monoclinic CuAl(101̄)/monoclinic HfSe₃(001) by r²SCAN+rVV10 (remark: this method failed a lab check: work of separation) → separation work 0.95 J m-2
monoclinic LiAsSe₂ (space group Cc), selenium antisite on the arsenic site by DFT-HSE06 (remark: further charges may be stable) → transition level (1−/1+) above Ev 0.65 eV, transition level (1−/1+) below Ec 0.64 eV
triclinic C₂₀H₁₄ClNO₃ (space group P1̄) by r²SCAN+SOC → valence-band spin splitting 0.00 meV, valence-band spin-splitting strength αv 0.00 eV Å, spin splitting of the conduction band 0.00 meV, conduction-band spin-splitting coefficient α 0.00 eV Å
triclinic C₁₀H₁₄MgN₄O₈ (space group P1̄) by r²SCAN+rVV10 → C44 15.6 GPa, C55 11.0 GPa, C66 12.8 GPa, C14 4.4 GPa, C15 -5.7 GPa, C16 -5.7 GPa
La3BeSbS7 (space group P63), at 300 K by DFT-r2SCAN → phonon frequency at which cumulative κ_lat reaches 50% of the total 33 1/cm, phonon frequency at which cumulative κ_lat reaches 90% of the total 93 1/cm
monoclinic Cs-K-Zn-Sn compound CsK₃Zn₂Sn₂ (space group Pm) by DFT-r2SCAN → E_form -0.24 eV per atom
CaYbNBr (space group R3m) by DFT-r2SCAN → Yb 5d electron count per atom (filled states) 1.2, ytterbium 5d band centre (filled states only, valence band top at zero) -3.95 eV, Yb 4f electron count per atom (filled states) 13.8, ytterbium 4f band centre (filled states only, valence band top at zero) -0.12 eV, N 2p electron count per atom (filled states) 4.5, nitrogen 2p band centre (filled states only, valence band top at zero) -3.23 eV
orthorhombic La-Rh-Ir-Al compound La₂RhIrAl₄ (space group Amm2) by DFT-r2SCAN → principal component of the electric field gradient at the rhodium site 13.7 ×10²¹ V/m², EFG asymmetry parameter η at the Rh site 0.08
YScGa2N4 (space group I-4m2) by DFT-PBEsol → mean atomic volume 11.4 Å³/atom
tetragonal Fe-Ni-Al compound Fe₃Ni₄Al (space group I4/mmm) by DFT-r2SCAN → C11 242 GPa, C12 145 GPa, C13 157 GPa, C33 274 GPa, C44 114 GPa, C66 135 GPa
orthorhombic Pt-Co-Pd-Ni compound PtCo₂PdNi₄ (space group Pmmm), under uniaxial strain of +1% in the [100] direction by DFT-PBEsol → theoretical bandgap energy 0.00 eV
monoclinic ScP₂O₇ (space group P2₁) by DFT-r2SCAN → E_form -2.57 eV per atom
Sc6Mg3O (space group R-3m), (01-12) surface, ending in 2 Mg over Sc by DFT-r2SCAN → surface energy 1.03 J m-2
monoclinic iron germanide (Fe₅Ge₂) (space group C2/m) by DFT-r2SCAN → DOS(EF) 0.52 per eV per atom
amorphous Si86La14 oxynitride with 19% N by DFT-HSE06 (remark: a learned potential made the glass) → theoretical energy gap including band tails 4.884 eV
cubic SrN₂O₆ (space group Pa3̄) by r²SCAN+rVV10 → K0 41 GPa [observed: bulk modulus 33.66 GPa (293 K, from ultrasonic elastic constants)]